orthorhombic RaSiO3 (P2_12_12_1) / r2SCAN / volume per atom 17.1 Å³/atom
hexagonal titanium chromium boride TiCrB4 (P6/mmm) / HSE06 / volume per atom 7.8 Å³/atom
monoclinic C14H8Cl2CuO4 (P2_1/c) / r²SCAN+rVV10 / volume per atom 10.6 Å³/atom
monoclinic intermetallic FeNi3Pd6 (P2_1/m) / r2SCAN / volume per atom 13.6 Å³/atom
orthorhombic intermetallic WRuRhPt (Pmmm) / r2SCAN / volume per atom 14.5 Å³/atom
tetragonal intermetallic HfMnAu4 (P4/mmm), external pressure of 16 GPa / r2SCAN / volume per atom 16.2 Å³/atom
tetragonal intermetallic Zr2Rh (I4/mmm) / PBEsol / volume per atom 18.7 Å³/atom
tetragonal intermetallic Pt3HgIn2 (P4/mmm), +4.5% (001) biaxial strain / PET-OMAD-S (machine-learned potential) / volume per atom 17.4 Å³/atom
monoclinic Tl2SnSeTe (P2_1/m) / PBEsol / volume per atom 31.6 Å³/atom
tetragonal magnesium indium chromium oxide MgInCrO4 (P4_122) / r²SCAN+U / volume per atom 11.3 Å³/atom
monoclinic rubidium calcium uranium oxide Rb2Ca2UO6 (C2/m) / r2SCAN / volume per atom 18.4 Å³/atom
monoclinic BiSb3S4TeSe (Cm) / optPBE-vdW / volume per atom 28.3 Å³/atom
cubic intermetallic Ir7Sn (Fm-3m) / rMS-RPBEl / volume per atom 14.6 Å³/atom
tetragonal barium europium zinc oxide Ba5Eu8Zn4O21 (I4/m) / r2SCAN / volume per atom 14.8 Å³/atom; vs expt.: volume 14.84 Å³/atom (diffraction)
CsRb2Ir3S6 (Cm) / r2SCAN / volume per atom 21.7 Å³/atom
CaBiCuSe3 (P21/m) / r²SCAN+rVV10 / volume per atom 24.6 Å³/atom
monoclinic sodium scandium protactinium sulfide Na3Sc2PaS6 (C2/m) / r2SCAN / volume per atom 21.2 Å³/atom
ZnHgSSe (P3m1) / r2SCAN / volume per atom 24.3 Å³/atom
ε-Au3In, external pressure of 9 GPa / HSE06 / volume per atom 17.3 Å³/atom; vs expt.: Au3In (Pmmn) at ambient pressure: volume 17.98 Å³/atom (diffraction)
tetragonal niobium molybdenum nitride NbMoN (P4/nmm), +1% (001) biaxial strain / r²SCAN+rVV10 / volume per atom 12.5 Å³/atom
EuAg2Si2 (I4/mmm) / r2SCAN / volume per atom 19.4 Å³/atom; vs expt.: volume 19.48 Å³/atom (diffraction)
monoclinic RbGeH2 (C2) / BEEF-vdW / volume per atom 26.8 Å³/atom
rhombohedral palladium ruthenium fluoride PdRuF6 (R-3), -1% (0001) biaxial strain / r2SCAN / volume per atom 12.8 Å³/atom
trigonal intermetallic Y3Zn2Ga (P-3m1), +1.6% (0001) biaxial strain / HSEsol / volume per atom 22.8 Å³/atom
Ta3Cr (Immm) / PBEsol / volume per atom 16.1 Å³/atom
tetragonal zirconium tungsten germanide Zr2WGe2 (P4/mbm) / PET-MAD-S 1.6 (machine-learned potential) / volume per atom 17.7 Å³/atom
orthorhombic barium titanium oxide Ba3Ti2O7 (Fmm2), external pressure of 5 GPa / MACE-MPA-0 (machine-learned potential) / volume per atom 14.2 Å³/atom
rhombohedral calcium copper selenide CaCu3Se3 (R-3) / r²SCAN+rVV10 / volume per atom 19.9 Å³/atom
orthorhombic intermetallic SrIrIn3Ga (Pmma) / r2SCAN / volume per atom 23.2 Å³/atom
ZnO (zinc oxide) / r²SCAN+rVV10 / volume per atom 11.7 Å³/atom; vs expt.: volume 11.90 Å³/atom (293 K, diffraction)
monoclinic Sn3SiGe4 (Cm), -3% uniaxial deformation along [001] / PBEsol / volume per atom 26.4 Å³/atom
monoclinic intermetallic Pt6Sn5 (C2/c) / r2SCAN / volume per atom 19.7 Å³/atom